{"compound": "Mg2CaSb2", "space_group": "#164", "method": "GLLB-SC", "average electron effective mass [m0]": 0.32}
{"compound": "LiPt2", "space_group": "Fd-3m", "method": "PBE", "V/N [Å3/atom]": 17.1, "experimental value": "volume 18.29 Å³/atom (diffraction)"}
{"compound": "Sr3MnN3", "space_group": "P63/m", "system": "double counting: following, kelvin: 600", "method": "PBEsol+DMFT at 600 K", "magnetic-ion character at the poorer band edge in DMFT, set to 0 if gapless or if a wide band determines the gap [%]": 0.0}
{"compound": "MgFeF6", "space_group": "P-1", "method": "r2SCANh", "V/N [Å3/atom]": 11.9}
{"compound": "ordered Zr0.5Ti0.5O2", "space_group": "#141", "method": "an independent-particle absorption spectrum (r2SCAN, shifted to HSE06's gap)", "polarization anisotropy of the absorption onset [eV]": 0.05, "linear absorption coefficient at a wavelength of 589 nm [per μm]": 0.00, "birefringence at 589 nm": 0.145, "calculated offset of the absorption edge above E_g [eV]": 0.46}
{"compound": "AuKSe2", "space_group": "#127", "method": "HSE06", "calculated minimum direct energy gap [eV]": 1.90}
{"compound": "beta-elemental tin", "space_group": "#141", "system": "+4.5% equibiaxial strain in (001)", "method": "GFN1-xTB (tight binding)", "lowest zone-center optical phonon frequency (negative if imaginary) [cm⁻¹]": -48.65}
{"compound": "Pb (elemental lead)", "space_group": "#225", "method": "WC", "density of electronic states g(E) within roughly 0.4 eV on either side of the Fermi level [states/eV per atom]": 0.500}
{"compound": "ScTe (scandium monotelluride)", "space_group": "#225", "method": "r2SCAN+rVV10", "mass density [g/cm3]": 5.70, "crystal binding energy relative to isolated atoms [eV atom⁻¹]": 4.65, "D(E_F) [per eV per atom]": 0.726, "experimental value": "ScTe (hexagonal, P63/mmc): density 5.65 g/cm³ (298 K)"}
{"compound": "Ga4CoTh (110)", "space_group": "#63", "system": "t_film = 8.0 Å", "method": "PBEsol", "WF [eV]": 3.79}
{"compound": "Heusler AlNi2Hf", "space_group": "#225", "method": "PBEsol", "V/N [Å3/atom]": 13.6}
{"compound": "CaEuAs", "space_group": "I4/mmm", "method": "r2SCAN", "largest atomic magnetic moment [μ_B]": 6.92, "saturation magnetisation μ_0M_s [T]": 0.00, "abs((N_↑ − N_↓)/(N_↑ + N_↓)) at E_F [%]": 0.0, "magnetic energy difference ΔE = E_other − E_FM (lowest-energy other order) [meV per magnetic atom]": -77}
{"compound": "Rh3P", "space_group": "Cmcm", "method": "r2SCAN", "magnetic moment per atom [μB per atom]": 0.00}
{"compound": "HgAg2S2", "space_group": "#12", "method": "an optimally tuned hybrid (PBE-based, with a spin-orbit correction)", "calculated lowest direct band gap minus fundamental band gap from the optimally tuned hybrid [eV]": 0.11}
{"compound": "Sr3Cd2As4", "space_group": "C2/m", "method": "r2SCAN", "magnetic moment per atom [μB per atom]": 0.00}
{"compound": "Sn2Ca3NaK", "space_group": "#160", "method": "r2SCAN", "V/N [Å3/atom]": 33.1}
{"compound": "ordered Cs0.5K0.5H", "space_group": "#123", "method": "PBEsol", "harmonic mean of the directional hole effective masses [m0]": 0.645, "Voigt–Reuss–Hill shear modulus [GPa]": 8.51, "aggregate Young's modulus Y (VRH) [GPa]": 20.64, "maximum phonon frequency at Γ (simulation cell) [cm⁻¹]": 633.5, "Poisson's ratio (Voigt–Reuss–Hill average)": 0.213, "aggregate compressional wave velocity V_P [km/s]": 2.962}
{"compound": "ZnLu2Se4", "space_group": "#227", "method": "r2SCAN+rVV10", "static dielectric constant": 14.1}
{"compound": "MoSeTe", "space_group": "P-6m2", "system": "+1.5% shear strain between [11-20] and [0001]", "method": "r2SCAN+rVV10", "remark": "without LO-TO splitting", "maximum zone-center phonon frequency (no LO-TO splitting) [cm⁻¹]": 341}
{"compound": "NbWMoNi", "space_group": "F-43m", "method": "MACE-MPA-0 (machine-learned potential)", "bulk modulus [GPa]": 233}
{"compound": "IrMn3C", "space_group": "#221", "method": "r2SCAN", "largest atomic magnetic moment [μ_B]": 2.84, "saturation magnetisation μ_0M_s [T]": 0.00, "abs((N_↑ − N_↓)/(N_↑ + N_↓)) at E_F [%]": 0.0, "magnetic energy difference ΔE = E_other − E_FM (lowest-energy other order) [meV per magnetic atom]": -208.8}
{"compound": "NbTe", "space_group": "Fm-3m", "method": "PBEsol", "V/N [Å3/atom]": 22.4}
{"compound": "B3N2As", "space_group": "#119", "system": "-1% [100] uniaxial strain", "method": "PET-MAD-S 1.6+D3(BJ) (machine-learned potential)", "ΔE vs. the undeformed cell [meV per atom]": 1.126, "uniaxial stress (tension positive) [GPa]": -4.061}
{"compound": "Mo3Ti", "space_group": "#65", "method": "PBE", "lowest zone-center optical phonon frequency (negative if imaginary) [cm⁻¹]": 104.9}